Sc4As2PSe in P4/mmm by PET-OMat-S (machine-learned potential) → volume 20.1 Å³ per atom
CuMoO3 in R-3c by r2SCAN+U → volume 10.7 Å³ per atom
Ru2TaNbN4 in P3m1 by PBEsol → volume 12.2 Å³ per atom
ZnFe2(SeO3)4 in Pc by r2SCAN+U → volume 14.1 Å³ per atom
Mg2La3AlO8 in Amm2 by r2SCAN → volume 12.9 Å³ per atom
RbCeTeSe in R3m by r2SCAN+rVV10 → volume 36.2 Å³ per atom
La2PtGa in P4/mmm by r2SCAN → volume 25.7 Å³ per atom
AsOFCl2 in P21/c, at 4 GPa by r2SCAN+D3(BJ) → volume 18.1 Å³ per atom
Li3Ni2 in R-3m by r2SCAN → volume 12.4 Å³ per atom
V5S2 in I4/mmm by rVV10 → volume 14.6 Å³ per atom
Co2Ni3 in C2/m by r2SCAN → volume 10.8 Å³ per atom
Ba4In2Te2S5 in P4/mbm by r2SCAN+rVV10 → volume 29.8 Å³ per atom
α-SrSiO3 in C2/c, (010) in-plane biaxial strain of -1.5% by PBEsol → volume 14.6 Å³ per atom [measured: unstrained SrSiO3 (C2/c): volume = 14.92 Å³/atom (293 K, diffraction)]
TiRh2Pd in P4/mmm by LAK → volume 14.9 Å³ per atom
Zr3N in P6322 by r2SCAN → volume 18.3 Å³ per atom
1T-SnSe2 in P-3m1 by r2SCAN+rVV10 → volume 26.3 Å³ per atom [measured: volume = 25.64 Å³/atom (diffraction)]
Zr3Pd2NiAl3 in P-62m, uniaxially strained by +0.5% along [11-20] by PBEsol → volume 16.8 Å³ per atom
MgHfRhPd in F-43m by r2SCAN → volume 16.4 Å³ per atom
SrCuBi in P63/mmc by r2SCAN → volume 27.7 Å³ per atom
MnN2O2 in P21/m by r2SCAN+rVV10 → volume 15.4 Å³ per atom
AuCu3-type UAl3 by PBEsol → volume 18.8 Å³ per atom [measured: volume = 19.23 Å³/atom (diffraction)]
CdZn2S2Se in R3m by PBEsol → volume 22.0 Å³ per atom
Nb2RuTe6 in C2/m by r2SCAN+rVV10 → volume 26.5 Å³ per atom
La2Rh3Sn in R-3m by r2SCAN → volume 20.5 Å³ per atom
YThAs2 in I41/amd by r2SCAN+rVV10 → volume 25.8 Å³ per atom
NiPt3As8 in R-3 by r2SCAN → volume 17.6 Å³ per atom
GeIrTe4 in C2/m by r2SCAN+rVV10 → volume 25.8 Å³ per atom
GeSi2 in P-3m1, at 1.5 GPa by GFN1-xTB (tight binding) → volume 22.4 Å³ per atom
InVO2 in R-3m by PBEsol → volume 12.9 Å³ per atom
RaH2SiP4O14 in P-1 by r2SCAN → volume 12.0 Å³ per atom
Al2BP3 in I-4m2 by LDA → volume 16.9 Å³ per atom
C5H8F4N2O in C2/c by rVV10 → volume 8.7 Å³ per atom [measured: volume = 9.04 Å³/atom (93 K, diffraction)]